Calculated properties

At the r2SCAN+rVV10 level, Fe1 Nb2 S6 (space group C2/m) shows a mean atomic volume of 19 Å³ per atom.

According to DFT (r2SCAN), Cu2 Na2 S4 Sn1 (space group C2/m) has a theoretical electronic band gap E$_g$ with SOC included of 0.00 eV.

At the r2SCAN+U level, Ba1 Mn3 O12 P3 (space group Imma) shows a Ba 5p orbital occupancy per atom of 5.9, an occupied Ba 5p band centre relative to the VBM of -11.33 eV, a Mn 3d orbital occupancy per atom of 5.1, an occupied Mn 3d band centre relative to the VBM of -2.90 eV, a P 3p orbital occupancy per atom of 1.1 and an occupied P 3p band centre relative to the VBM of -6.24 eV.

At the PBE+D3 level, Re3B (space group Cmcm) shows an a-axis length of 2.886 Å, a length of lattice vector b of 9.339 Å and a cell length c of 7.284 Å. Experimentally, it has a = 2.89, b = 9.313, c = 7.258 Å (diffraction, on the paper's own axes).

At the hybrid DFT (HSE06) level, a Ca–Ge defect pair (Ca$_{\mathrm{Ga}}$–Ge$_{\mathrm{Ga}}$) in Ga1 N1 shows a pairing energy for p-type limit, E$_F$ = E$_v$ (positive = bound) of 0.20 eV, a pairing energy for E$_F$ = E$_v$ + E$_g$/2 (positive = bound) of 0.55 eV, a pairing energy for n-type limit, E$_F$ = E$_c$ (positive = bound) of 0.55 eV and a pairing energy for neutral pair from neutral constituents (positive = bound) of 3.26 eV.

At the r2SCAN + SOC level, holes in N1 Nb1 O2 Sr1 (space group Ima2) (remark: The undoped crystal's own electrons and holes change the coefficient by 10 μV/K or more up to 10¹⁹ per cm³ at 900 K, and the second set's often at heavier doping and lower temperature too. Those values hang on the gap, and on giving electrons and holes the same relaxation time. r2SCAN usually makes a gap too narrow. HSE06 gives these bands a gap of 1.37 eV) shows a thermoelectric power at 300 K and a carrier density of 1e+18 cm⁻³ of 583 uV/K, a thermoelectric power at 300 K and a carrier density of 1e+19 cm⁻³ of 385 uV/K, a thermoelectric power at 300 K and a carrier density of 1e+20 cm⁻³ of 193 uV/K and a thermoelectric power at 300 K and a carrier density of 1e+21 cm⁻³ of 40 uV/K.

At the r2SCAN with HSE06 band edges level, the interface between crystalline V$_3$Ir and a-ZrO$_2$, with 2 O/nm² at the interface (remark: a learned potential made the glass; doubtful) shows a p-type Schottky barrier of 3.909 eV.

According to DFT (r2SCAN), Al1 In2 P3 (space group I$\bar{4}$m2) has a Pugh's ductility index (B/G) of 1.93, a P-wave velocity V$_P$ of 5.61 km/s, a shear sound velocity of 3.10 km/s, an average elastic wave velocity v$_m$ of 3.46 km/s, a Debye temperature of 357 K and a κ$_{min}$ of 0.79 W/m-K.

At the DFT (r2SCAN) level, Y5Ir2Ge (space group I4/mcm) shows a mean Y Bader volume of 17.8 Å^3, a mean Ir Bader volume of 32.7 Å^3 and a mean Ge Bader volume of 38.2 Å^3.

According to DFT (r2SCAN), Mg1 Pd6 Rh1 (space group P4/mmm) has a volume-normalised absorption cross-section of a small spherical particle in water over 400–700 nm of 15 μm²/μm³ and a volume-normalised absorption cross-section of a small spherical particle in water over 700–1350 nm of 3.2 μm²/μm³.

At the DFT (r2SCAN) level, NiRhPdPt (space group I-4m2) shows a bulk modulus K of 222 GPa.

At the Boltzmann equation in the hybrid HSE06 level, calcite-type AlBO$_3$ (temperature: 300, grain: 20) shows a mean phonon thermal conductivity at 300 K from Boltzmann transport with the HSE06 hybrid functional of 42.14 W/m-K, a smallest eigenvalue of κ$_{lat}$ (HSE06, phonon BTE, T = 300 K) of 40.57 W/m-K, a ratio of maximum to minimum directional lattice thermal conductivity at 300 K from the Boltzmann transport equation with HSE06 of 1.06, an avg. phonon linewidth/frequency (300 K, BTE, HSE06) of 0.57 %, a κ$_C$/(κ$_P$ + κ$_C$) at 300 K (phonon BTE, HSE06) of 1.09 % and an orientation-averaged phonon thermal conductivity at 300 K for a crystallite size of 20 nm, calculated with the HSE06 hybrid functional of 15.7 W/m-K.

At the hybrid DFT (HSE06) level, ordered Sn$_{0.5}$Si$_{2.5}$C (space group Amm2) shows a theoretical bandgap energy of 0.0 eV.

At the DFT-PBEsol level, ordered SnS$_{0.25}$Te$_{0.75}$ (space group R$\bar{3}$m) (uniaxial ε_[11$\bar{2}$0] = +2%, ε$_⊥$ = 0) shows an elastic strain energy of 3.101 meV atom⁻¹ and a uniaxial stress (tension positive) of 1.681 GPa.

At the DFT (r2SCAN) level, Al1 O6 Sc1 W1 (space group P$\bar{3}$1c) (T = 600 K) shows a lattice thermal conductivity κ$_L$ of 3.3 W/m-K, an isotopically pure lattice thermal conductivity of 3.3 W/m-K, a lattice contribution to the thermal conductivity with 100 nm grains of 2.7 W/m-K, a thermal diffusivity of the lattice of 0.93 mm²/s, an isochoric heat capacity Cv of 3.51 MJ/(m³ K) and an anharmonic phonon line width in % of frequency (heat-capacity-weighted average) of 5.0.

At the r2SCAN+U level, Ag1 Cu1 O4 Pt1 (space group Imma) shows a ΔE$_f$ of -0.6 eV atom⁻¹.